- zinc-blende BN, +1% biaxial strain in the (111) plane: PET-OMat-S (machine-learned potential) cell volume per atom 6.1 Å3/atom; vs lab value: unstrained BN (F-43m): volume = 5.91 Å³/atom (diffraction)
- SrCa7Ti8O24 [I-4m2]: HSE06 cell volume per atom 11.2 Å3/atom
- MgHf4Se8 [C2/m]: r2SCAN DOS at E_F with SOC 0.33 per eV per atom
- BaNi2Ge2 [I4/mmm]: r2SCAN absolute value of eQV_zz/h at the nickel nucleus 3.24 MHz, highest Ni NQR frequency 1.62 MHz, EFG tensor eigenvalue V_zz for Ge 7.87 ×10²¹ V/m², η of the EFG at Ge 0.00, absolute value of eQV_zz/h at the germanium nucleus 37.3 MHz, highest Ge NQR frequency 6.22 MHz